Calculated properties

1. monoclinic V3Rb2F8 (space group C2/m, #12): HSE06 hybrid DFT calculated band gap 2.98 eV
2. monoclinic C20H28Br2O4 (space group P21/c, #14): optB86b-vdW calculated band gap 3.80 eV
3. TiPdGe (space group P-62m), +1% uniaxial strain along [11-20], other dimensions held: HSE06 hybrid DFT calculated band gap 0.00 eV
4. CuZnPdF6 (space group C2/c): r2SCAN+U calculated band gap 1.58 eV
5. tetragonal SnMnNa2S4 (space group I-4, #82): PBEsol+DMFT calculated band gap 2.33 eV [experimental value: NaSn0.5Mn0.5S2 (alloy, trigonal, R-3m): band gap 0.7 eV]
6. K2PmSmSe4 (space group P2/m): HSE06 hybrid DFT (remark: 4f levels left out) calculated band gap 2.63 eV
7. orthorhombic Mn2Cs2Cl7 (space group Cmmm, #65): r2SCAN+U+rVV10 calculated band gap 0.00 eV
8. tetragonal MnRb2Br4 (space group I4/mmm, #139): r2SCAN+U+rVV10 calculated band gap 3.99 eV
9. rhombohedral ordered Mg0.2Hg0.6Zn0.2Te (space group R3m, #160), under 4.5 GPa pressure: r2SCAN+D3(BJ)-ATM calculated band gap 0.45 eV
10. monoclinic GaSr2Li2NaAs2Te2 (space group P21/c, #14): HSE06 hybrid DFT calculated band gap 1.90 eV
11. orthorhombic InMgBr3 (space group Pnma, #62), (010) surface plane, slab thickness = 7.8 Å: HSE06 hybrid DFT calculated band gap 4.06 eV
12. monoclinic CoZnRb2Cs4O5 (space group Cm, #8): HSE06 hybrid DFT calculated band gap 2.66 eV
13. orthorhombic CdLiCl3 (space group Cmc21, #36): r2SCAN+D3(BJ) calculated band gap 3.84 eV
14. orthorhombic InAl3AsBi3 (space group Amm2, #38), constrained to the InAl3AsSb3 lattice: HSE06 hybrid DFT calculated band gap 0.33 eV
15. CePd2Si2 (space group I4/mmm): HSE06 hybrid DFT calculated band gap 0.00 eV [experimental value: band gap 0 eV (a metal, no gap)]
16. Rb3LiNp2Se6 (space group C2/m): r2SCAN+rVV10 calculated band gap 1.19 eV